DFT results

DFT-r2SCAN run on TiTl2Ge3O9 [P63/m] finished: elastic constant (C11) = 119 GPa, elastic constant (C12) = 35.6 GPa, elastic constant (C13) = 52.0 GPa, elastic constant (C33) = 172 GPa, elastic constant (C44) = 21.5 GPa
DFT-HSE06 run on InNi2Hf2Sb [I-42d] finished: calculated least direct gap = 0.45 eV, calculated band gap with spin-orbit coupling = 0.38 eV, calculated least direct gap with spin-orbit coupling = 0.38 eV
DFT-r2SCAN run on AlRuW [Cmcm] finished: bulk modulus = 246 GPa
r²SCAN+rVV10 run on NiTa2TeSe4 [Cmcm] finished: field gradient Vzz (Ni) = -1.86 ×10²¹ V/m², field gradient's asymmetry (Ni) = 0.14, quadrupole coupling size (Ni) = 7.29 MHz, highest NQR line (Ni) = 3.66 MHz, field gradient Vzz (Ta) = -10.6 ×10²¹ V/m², field gradient's asymmetry (Ta) = 0.58
DFT-r2SCAN run on InLaGeS4 [P21] finished: refractive indices for light polarised (along b) = 2.467, refractive indices for light polarised (at θ = 57° from z and φ = 0° from x) = 2.501, refractive indices for light polarised (at θ = 33° from z and φ = 180° from x) = 2.661
DFT-PBEsol run on AuSr2LiO4 [P4/mmm] finished: shear modulus (Hill average) = 50.31 GPa, Young's modulus (Hill average) = 128.7 GPa, elastic constant C11 = 243.1 GPa, elastic constant C12 = 56.87 GPa, elastic constant C13 = 32.75 GPa
r²SCAN+U run on GaInNi2O5 [P-1] finished: energy of formation = -1.6 eV/atom
r²SCAN+rVV10 with HSE06 band edges run on Cs2Rb3Br5 [C2/m], Ba on Rb's site, site 2a at 0 0 0 finished: transition level above valence band (+1/0) = 4.99 eV, transition level below conduction band (+1/0) = 0.21 eV
DFT-r2SCAN run on GaZn3Cu4 [P4/mmm] finished: field gradient Vzz (Cu) = 0.55 ×10²¹ V/m², field gradient's asymmetry (Cu) = 0.57, quadrupole coupling size (Cu) = 2.91 MHz, highest NQR line (Cu) = 1.53 MHz, field gradient Vzz (Ga) = 0.12 ×10²¹ V/m², field gradient's asymmetry (Ga) = 0.00
DFT-r2SCAN run on Zr5PdIn4 [P4/mmm] finished: mean Bader charge (Zr) = 0.98 e, mean Bader charge (Pd) = -1.40 e, mean Bader charge (In) = -0.88 e
DFT-r2SCAN run on PrK3Sb2O6 [P-3m1] (remark: 4f levels left out) finished: energy above hull = 0.0 meV/atom, density = 4.17 g/cm³, formation energy with spin-orbit coupling = -2.107 eV/atom
r²SCAN+rVV10 run on C5H6O4 [P-1] finished: electron density of states mass = 7.0 m_e, effective density of conduction states at 300 K = 4.6e+20 per cm³, distance to the next conduction band = 0.04 eV, hole mass = 7.0 m_e, hole density of states mass = 13 m_e, effective density of valence states at 300 K = 1.2e+21 per cm³
r²SCAN+rVV10 run on PuAcK2Se4 [P2/m] finished: electrons per atom (filled shells, Pu 5f) = 5.3, band centre from the valence band top (filled shells, Pu 5f) = -0.66 eV, electrons per atom (filled shells, Se 4p) = 4.8, band centre from the valence band top (filled shells, Se 4p) = -2.13 eV
DFT-HSE06 run on WLiRbO4 [Cc] finished: calculated band gap = 6.5 eV
SevenNet-0+D3(BJ) (machine-learned potential) run on C2H8FN4O4P [Cc], -1% uniaxial strain along [001] finished: volume = 9 Å³/atom; vs observed: unstrained C2H8FN4O4P (Cc): volume = 9.40 Å³/atom (120 K, diffraction)
DFT-r2SCAN run on Sc3MnSe6 [R-3] finished: mean Bader basin volume (Mn) = 11.4 Å³, mean Bader basin volume (Sc) = 11.3 Å³, mean Bader basin volume (Se) = 32.3 Å³
DFT-PBEsol run on CdMgS2 [Pmn21], -2.4% uniaxial strain along [001] finished: lowest optical phonon at the zone centre (negative if imaginary) = 51.01 cm⁻¹, mean electronic relative permittivity = 5.061, long-wavelength refractive index (mean over directions) = 2.250
DFT-r2SCAN run on Ga4Ag5Cu [C2/m] finished: colour CIELAB (L*) = 91, colour CIELAB (a*) = 0.00, colour CIELAB (b*) = 1, colour CIELAB (C*) = 1
r²SCAN+U run on InFe17O24 [Imm2] finished: other spins edge below the valence band top = 0.91 eV, other spins edge above the conduction band bottom = 0.71 eV
r²SCAN+rVV10, for the best-conducting or the mean polarisation run on SnBa2SbO6 [R3m] finished: photon energy at which transitions between bands give an ε2 of 1 for the best-conducting or the mean polarisation = 1.72 eV
DFT-r2SCAN run on rutile titanium dioxide [P42/mnm], Fe interstitial migration, charge state +3, unpaired electrons: 3 (remark: The test that the top is a first-order saddle didn't settle; If the spin changes on the way, to 5 unpaired electrons, the barrier in r2SCAN could be as low as 0.20 eV; In HSE06 the form with 5 unpaired electrons is 0.30 eV lower, and its own barrier is 0.24 eV) finished: migration barrier (along [0 0 1]) = 0.79 eV, upper bound on the migration barrier (in all three dimensions) = 1.86 eV
r²SCAN+rVV10 run on Cmc21 Si2N2O (110)/P3221 SiO2 (10-10) finished: shortest distance across = 1.62 Å
r²SCAN+rVV10 run on amorphous B–C–H (55 at.% B, 28 at.% C and 17 at.% H, ρ = 2.052 g/cm³) (remark: a learned potential made the glass) finished: harmonic heat capacity (100 K) = 0.188 J/(g K), harmonic heat capacity (150 K) = 0.409 J/(g K), harmonic heat capacity (200 K) = 0.653 J/(g K), harmonic heat capacity (250 K) = 0.893 J/(g K), harmonic heat capacity (300 K) = 1.11 J/(g K), harmonic heat capacity (400 K) = 1.47 J/(g K)
r²SCAN+rVV10 run on Pr2IBrCl4 [Pm] finished: energy of formation = -2.5 eV/atom